[PBEsol] δ′-NbN (P63/mmc): phonon-limited basal-plane resistivity at room temperature = 15.82 μΩ·cm, phonon-limited resistivity along the c axis at room temperature = 12.92 μΩ·cm, electron-phonon coupling parameter = 0.187, electron mean free path at room temperature = 15.46 nm [measured: NbN (cubic, Fm-3m): resistivity 58 μΩ cm; NbN (fcc, Fm-3m): resistivity 78 μΩ cm; NbN (phase not stated): electron–phonon coupling constant 0.95 (femtosecond pump-probe reflectivity)]
[r2SCAN] HfMoCO (P3m1), on the lattice of HfMoCN: phonon-limited basal-plane resistivity at room temperature = 57.44 μΩ·cm, phonon-limited resistivity along the c axis at room temperature = 662.1 μΩ·cm, electron mean free path at room temperature = 3.613 nm
[r2SCAN] MoTaCN (P3m1): phonon-limited basal-plane resistivity at room temperature = 38.00 μΩ·cm, phonon-limited resistivity along the c axis at room temperature = 43.97 μΩ·cm, electron-phonon coupling parameter = 0.482, electron mean free path at room temperature = 5.272 nm
[r2SCAN] AlCu (No. 194): phonon-limited basal-plane resistivity at room temperature = 8.450 μΩ·cm, phonon-limited resistivity along the c axis at room temperature = 6.810 μΩ·cm, electron-phonon coupling parameter = 0.263, electron mean free path at room temperature = 19.36 nm [measured: AlCu (C2/m): resistivity 8.7 μΩ cm (295 K), resistivity 11.4 μΩ cm]
[r2SCAN] hcp Mg (P63/mmc), -1.5% biaxial strain in the (0001) plane: phonon-limited basal-plane resistivity at room temperature = 4.380 μΩ·cm, phonon-limited resistivity along the c axis at room temperature = 3.334 μΩ·cm, electron-phonon coupling parameter = 0.219, electron mean free path at room temperature = 28.19 nm [measured: unstrained Mg (P63/mmc): resistivity 3.94 μΩ cm (single crystal, along c, 300 K); unstrained Mg (hcp, P63/mmc): resistivity 4.48 μΩ cm (in the basal plane, 298 K), electron–phonon coupling constant 0.29 (tunnelling, proximity tunnel effect)]
[PBEsol] Ag (No. 225), +0.75% (001) biaxial strain: phonon-limited basal-plane resistivity at room temperature = 1.662 μΩ·cm, phonon-limited resistivity along the c axis at room temperature = 1.661 μΩ·cm, electron-phonon coupling parameter = 0.123, electron mean free path at room temperature = 52.02 nm [measured: unstrained Ag (Fm-3m): resistivity 1.63 μΩ cm (bulk), resistivity 1.62 μΩ cm (300 K, conductivity), electron–phonon coupling constant 0.1 (empirical, from tunnelling, Tc and specific heat)]
[PBEsol] AlB2-type NbB2 (P6/mmm), at 4 GPa: phonon-limited basal-plane resistivity at room temperature = 8.084 μΩ·cm, phonon-limited resistivity along the c axis at room temperature = 7.807 μΩ·cm, electron-phonon coupling parameter = 0.664, electron mean free path at room temperature = 8.168 nm [measured: NbB2 (AlB2 type, P6/mmm) at ambient pressure: resistivity 32 μΩ cm (298 K); NbB2 (C32, hexagonal, P6/mmm) at ambient pressure: resistivity 12 μΩ cm; NbB2 (P6/mmm) at ambient pressure: electron–phonon coupling constant 0.36 (polycrystal, by McMillan's formula, McMillan formula from calorimetric Tc and Debye temperature)]
[r2SCAN] hexagonal VB₂, under an applied pressure of 5 GPa: phonon-limited basal-plane resistivity at room temperature = 8.562 μΩ·cm, phonon-limited resistivity along the c axis at room temperature = 6.029 μΩ·cm, electron-phonon coupling parameter = 0.310, electron mean free path at room temperature = 10.11 nm [measured: VB2 (P6/mmm) at ambient pressure: resistivity 13 μΩ cm, resistivity 13 μΩ cm (295 K, handbook value)]
[PBEsol] B2 TiRu (No. 221), +1% (001) biaxial strain: phonon-limited basal-plane resistivity at room temperature = 5.473 μΩ·cm, phonon-limited resistivity along the c axis at room temperature = 5.420 μΩ·cm, electron-phonon coupling parameter = 0.141, electron mean free path at room temperature = 33.08 nm
[r2SCAN] γ-TiAl: phonon-limited basal-plane resistivity at room temperature = 14.52 μΩ·cm, phonon-limited resistivity along the c axis at room temperature = 26.70 μΩ·cm, electron-phonon coupling parameter = 0.384, electron mean free path at room temperature = 6.123 nm [measured: TiAl (phase not stated): resistivity 48.5 μΩ cm (fused sample)]
[r2SCAN] Li₂F (No. 164): phonon-limited basal-plane resistivity at room temperature = 5.261 μΩ·cm, electron mean free path at room temperature = 26.82 nm
[PBEsol] hcp Hf, +2% equibiaxial strain in (0001), other strain components zero: phonon-limited basal-plane resistivity at room temperature = 31.99 μΩ·cm, phonon-limited resistivity along the c axis at room temperature = 31.45 μΩ·cm, electron-phonon coupling parameter = 0.435, electron mean free path at room temperature = 4.727 nm [measured: unstrained Hf (P63/mmc): electron–phonon coupling constant 0.34 (by McMillan's formula, from Tc and Debye temperature, mu* = 0.13); unstrained Hf (hexagonal, P63/mmc): resistivity 32 μΩ cm (single crystal, in the basal plane, 273 K), resistivity 32.7 μΩ cm (single crystal, along c, 273 K)]
[r2SCAN] HfZr2CN2 (P3m1): phonon-limited basal-plane resistivity at room temperature = 15.78 μΩ·cm, phonon-limited resistivity along the c axis at room temperature = 16.17 μΩ·cm, electron-phonon coupling parameter = 0.652, electron mean free path at room temperature = 6.013 nm
[PBEsol] NiAs-type NiTe: phonon-limited basal-plane resistivity at room temperature = 18.06 μΩ·cm, phonon-limited resistivity along the c axis at room temperature = 13.43 μΩ·cm, electron-phonon coupling parameter = 0.484, electron mean free path at room temperature = 6.067 nm
[PBEsol] NbGa3 (I4/mmm), -1.5% biaxial strain in the (001) plane: phonon-limited basal-plane resistivity at room temperature = 20.84 μΩ·cm, phonon-limited resistivity along the c axis at room temperature = 18.43 μΩ·cm, electron-phonon coupling parameter = 0.099, electron mean free path at room temperature = 27.60 nm
[r2SCAN] sederholmite (NiSe): phonon-limited basal-plane resistivity at room temperature = 39.05 μΩ·cm, phonon-limited resistivity along the c axis at room temperature = 22.92 μΩ·cm, electron-phonon coupling parameter = 0.789, electron mean free path at room temperature = 3.868 nm